Reported measurements

[measured] HfRe2 (P63/mmc, Z = 4): cell volume = 204 Å³, or 17.00 Å³ per atom
[measured] Mg(RhO2)2 (Fd-3m, Z = 8, powder): cell volume = 620.7 Å³, or 11.08 Å³ per atom
[measured] CoH7C2PO8 (P21/c, Z = 4, 130 K, diffraction): cell volume = 649.5 Å³, or 8.55 Å³ per atom
[measured] CoAl (CsCl type, Pm-3m, 2 atoms per cell): cell volume = 23.27 Å³, or 11.64 Å³ per atom
[measured] AgInSe2 (chalcopyrite, I-42d, 16 atoms per cell, 751 K, X-ray powder diffraction): cell volume = 434 Å³, or 27.13 Å³ per atom
[measured] CuCoO2 (R-3m, hexagonal axes, Z = 3, powder): cell volume = 118.9 Å³, or 9.91 Å³ per atom
[measured] NbS2 (hexagonal, two-layer, P63/mmc, Z = 2): cell volume = 112.8 Å³, or 18.80 Å³ per atom
[measured] C7H9N2O4P (P-1, Z = 2, 298 K, diffraction): cell volume = 462.5 Å³, or 10.05 Å³ per atom
[measured] P2H9C2NO6 (P-1, Z = 2, 296 K, diffraction): cell volume = 360.6 Å³, or 9.01 Å³ per atom
[measured] CsB3O2NH2 (P-421m, Z = 8, diffraction): cell volume = 1116 Å³, or 15.50 Å³ per atom
[measured] EuMnSbF (P4/nmm, 8 atoms per cell, 293 K, diffraction): cell volume = 175.4 Å³, or 21.93 Å³ per atom
[measured] Ho2Mn2O7 (Fd-3m, 88 atoms per cell, powder): cell volume = 971.8 Å³, or 11.04 Å³ per atom